Simulation summary

Task: estimate the r2SCAN meta-GGA result for orthorhombic Mn5CaP3 (space group No. 63).
Answer: saturation magnetization 0.26 T and degree of spin polarisation at the Fermi energy 26 %

Task: estimate the r2SCAN+rVV10 result for monoclinic C3H8NNaO6S (space group No. 14).
Answer: hole effective mass along a 0.83 m_0 and b-axis hole mass mh,b 14 m_0

Task: estimate the DD-RSH-CAM result for Te vacancy in Cd3TeS2 (space group Fdd2) (remark: further charges may be stable).
Answer: (2+/0) level relative to the valence band maximum 1.30 eV and (2+/0) level's depth below the conduction band minimum 0.79 eV

Task: estimate the r2SCAN meta-GGA result for tetragonal In4Mg4Ca5 (space group No. 87) (remark: metallic, and in good metals electrons carry most of the heat).
Answer: bulk modulus divided by modulus of rigidity 2.58, longitudinal sound velocity vL 4.02 km s⁻¹, transverse wave speed cT 2.03 km s⁻¹, Debye sound velocity vD 2.28 km s⁻¹, ΘD 221 K and κL,min 0.48 W/mK

Q: What does r2SCAN+rVV10 give for triclinic AgP15 (space group No. 2)?
A: The stiffness matrix element C45 is 2.4 GPa, the stiffness matrix element C46 is -3.2 GPa and the stiffness matrix element C56 is -2.3 GPa.

Task: estimate the r2SCAN meta-GGA result for the (101) surface of Ti2Ru4BeSi (space group I41/amd).
Answer: surface energy 2.57 J m⁻²

Task: estimate the r2SCAN+rVV10 result for a-Si$_{0.59}$C$_{0.12}$H$_{0.29}$ (ρ = 2.250 g/cm³) (remark: a learned potential made the glass; the alloy has partly unmixed).
Answer: Cahill-Watson-Pohl minimum thermal conductivity at room temperature 1.2 W/mK, κ_min (Cahill-Pohl, high-T limit) 1.5 W/mK, longitudinal sound speed cL 7.46 km s⁻¹ and shear-wave velocity VS 4.11 km s⁻¹

Task: estimate the r2SCAN+rVV10 and r2SCAN result for trigonal Ga2Mg2SeS4 (space group No. 164).
Answer: electron Fröhlich parameter αe 0.713, e⁻ polaron binding energy 28 meV and electron polaron effective mass 0.25 m_0

Q: What does r2SCAN meta-GGA give for tetragonal GaCu2Y5 (space group No. 140)?
A: The Bader volume averaged over Y sites is 19.7 Å^3, the Bader volume averaged over Cu sites is 28.4 Å^3 and the Bader volume averaged over Ga sites is 38.7 Å^3.

Q: What does r2SCAN shifted to the HSE06 gap give for K3Lu(BO3)2 (space group Pnnm)?
A: The long-wavelength index of refraction is 1.64, the high-frequency dielectric constant is 2.68, the RI at 589 nm is 1.65, the zero-frequency electronic birefringence Δn(0) is 0.034, the Δn(589 nm) is 0.035 and the Abbe coefficient is 59.

Task: estimate the r2SCAN meta-GGA result for the F_i–V_In complex in bixbyite In2O3 (remark: v_In–F_i(-2) can rearrange into a lower defect; the host may rearrange around v_In–F_i(-2); v_In–F_i can rearrange into a lower defect; F_i can rearrange into a lower defect).
Answer: binding energy (V_In⁻ + F_i⁻ → (V_In–F_i)²⁻, energy cost of separating the pair) 0.43 eV

Task: estimate the DFT (PBEsol) result for cubic SnMnCo2 (space group No. 225).
Answer: heat of formation -0.08 eV per atom
As measured, it has a formation enthalpy of -62.41 kJ/mol (powder, 298 K, high-temperature direct synthesis calorimetry).